At the r2SCAN+rVV10 level, InCsO (No. 64) shows an indium 5s density of states at the Fermi energy per eV per indium atom of 0.013, an indium 5p density of states at the Fermi energy per eV per indium atom of 0.030 and an oxygen 2p density of states at the Fermi energy per eV per oxygen atom of 0.012. According to r2SCAN+rVV10, C11H10O3N2S (No. 8) has a formation enthalpy of -0.21 eV per atom. At the r2SCAN level, Cr3AlS4 (No. 221) shows a max. atomic moment of 3.56 Bohr magnetons, a net magnetization of 0.36 T, a magnitude of the spin polarisation of the Fermi-level density of states of 26 % and an energetic preference for ferromagnetism over the lowest-lying alternative ordering of -58 meV per magnetic atom. At the r2SCAN+U level, KNi3C4O12 (No. 155) shows a formation enthalpy of -1.48 eV per atom. As measured, IrNb3 (Pm-3n) has a volume of 16.89 Å³/atom (diffraction). At the r2SCAN level, IrNb3 (No. 223) shows a volume per atom of 17.1 Å³ per atom. At the r2SCAN level, Al2NiNb3N (No. 227) shows a V_zz at the Nb nucleus of -4.47 ×10²¹ V/m², an EFG asymmetry (Nb) of 0.38, a magnitude of the Nb quadrupole coupling constant of 34.6 MHz, a maximum niobium nuclear quadrupole resonance (NQR) frequency of 5.69 MHz, a V_zz at the Ni nucleus of 0.80 ×10²¹ V/m² and an EFG asymmetry (Ni) of 0.00. According to r2SCAN, GaAgHf (No. 187) has a density of states within about 0.2 eV of the Fermi energy of 0.475 states/eV per atom, a Fermi velocity averaged over the Fermi surface of 5.093 10⁵ m/s, a directionally averaged bare plasma frequency of 4.453 eV, a ħω_p,ab of 3.782 eV, an ω_p ∥ c of 5.557 eV and a ⟨ρλ⟩ (orientational average) of 13.95 10⁻¹⁶ Ω m². According to r2SCAN+rVV10, a-Al₀.₆₄B₀.₂Ti₀.₁₆O₁.₅₈ (remark: a learned potential made the glass) has a density ρ of 3.120 g/cm³, a Young's modulus (Y) of 137.475 GPa, an average cation coordination of 4.539, an average bond distance of 1.781 Å and a per-atom formation energy of -3.089 eV per atom. According to revTPSS, the H interstitial (H_i) in NbGeAs (No. 129) has a net cell magnetic moment change ΔM for one added H atom of 0.00 Bohr magnetons. At the r2SCAN with HSE06 band edges level, interstitial Sr (Sr_i) in La2SrO4 (No. 227) (at the defect's most favorable μ limit) (remark: further charges may be stable) shows a formation energy with the Fermi level at midgap of -1.34 eV. According to r2SCAN with HSE06 band edges, a vacancy on the P sublattice (VP) in cadmium silicon phosphide (No. 122) (at the defect's most favorable μ limit) (remark: further charges may be stable) has a formation energy with the Fermi level at midgap of 2.43 eV. According to r2SCAN, K3La(AsO4)2 (P21) has a maximum longitudinal piezoelectric stress coefficient of 0.40 C/m2, a maximum longitudinal piezoelectric strain coefficient of 5.5 pC/N, a maximum shear piezoelectric charge constant of 8.0 pC/N, a magnitude of the hydrostatic piezoelectric strain constant of 1.7 pC/N, a piezoelectric voltage constant g_33 maximized over crystal orientation of 47.0 mV m/N and a max. thickness-mode k² of 1.5 %. According to r2SCAN, NdMg3 (Fm-3m) has an ε_2^inter(0.5 eV) of 1.6, an ε_2^inter(0.75 eV) of 12, an ε_2^inter(1 eV) of 25, an ε_2^inter(1.25 eV) of 33, an ε_2^inter(1.5 eV) of 25 and an ε_2^inter(2 eV) of 17. At the r2SCAN+rVV10 level, Sr2Sb (No. 139) shows a shear modulus of 22.9 GPa, a Young's modulus (Y) of 55.2 GPa, a Poisson's ratio of 0.20, a density ρ of 4.43 g/cm³, a modulus of hydrostatic compression of 30.4 GPa and an A_U of 0.20. According to r2SCAN, GeSe2O6 (No. 14) (+1% (100) biaxial strain) has a wavenumber of the lowest-lying optical phonon at the Brillouin zone centre (negative if imaginary) of 76.68 cm⁻¹, a ⟨ε_∞⟩ of 3.296 and a directionally averaged long-wavelength refractive index of 1.815. According to an optimally tuned hybrid with spin-orbit coupling, orthorhombic indium vanadate (single point on the r2SCAN geometry) has a calculated lowest direct bandgap of 5.34 eV. At the r2SCAN+rVV10 with HSE06 band edges level, tetragonal BaTe3(001) with a fcc Cu(100) overlayer (remark: this method failed a lab check: a barrier's change between two metals on one substrate) shows an n-SBH of 0.353 eV and a p-SBH of 1.03 eV. At the r2SCAN level, La4GaCBi (No. 63) shows a V_zz at the Ga nucleus of -3.76 ×10²¹ V/m², an EFG asymmetry (Ga) of 0.11, a magnitude of the Ga quadrupole coupling constant of 15.5 MHz, a maximum gallium nuclear quadrupole resonance (NQR) frequency of 7.79 MHz, a V_zz at the C nucleus of 1.59 ×10²¹ V/m² and an EFG asymmetry (C) of 0.16. According to r2SCAN, Al9Ga3SrO19 (No. 194) has a convex hull distance ΔE_hull of 0.0 meV per atom, an energy of cohesion of 6.08 eV per atom and a density ρ of 4.63 g/cm³. According to rev-vdW-DF2, ZrNbMo4 (P-3m1) (on the lattice of WNbMo4) has a density of states within about 0.2 eV of the Fermi energy of 0.610 states/eV per atom. At the r2SCAN+rVV10 level, La8SiTe4S3 (No. 166) shows a density of states at the Fermi level with spin-orbit coupling of 0.47 per eV per atom. According to r2SCAN, Ga2InMg2 (No. 127) has a V_zz at the Mg nucleus of 1.25 ×10²¹ V/m², an EFG asymmetry (Mg) of 0.10, a magnitude of the Mg quadrupole coupling constant of 5.99 MHz, a maximum magnesium nuclear quadrupole resonance (NQR) frequency of 1.79 MHz, a V_zz at the In nucleus of -4.63 ×10²¹ V/m² and an EFG asymmetry (In) of 0.00. At the r2SCAN level, Na4Tl3CoO8 (R-3m) shows a V_zz at the Tl nucleus of 17.0 ×10²¹ V/m², an EFG asymmetry (Tl) of 0.39, a V_zz at the Co nucleus of -0.72 ×10²¹ V/m², an EFG asymmetry (Co) of 0.00, a magnitude of the Co quadrupole coupling constant of 7.36 MHz and a maximum cobalt nuclear quadrupole resonance (NQR) frequency of 1.58 MHz. According to LDA, boron subphosphide (No. 166) (P = 10 GPa) has a CBM effective mass of 0.37 m₀.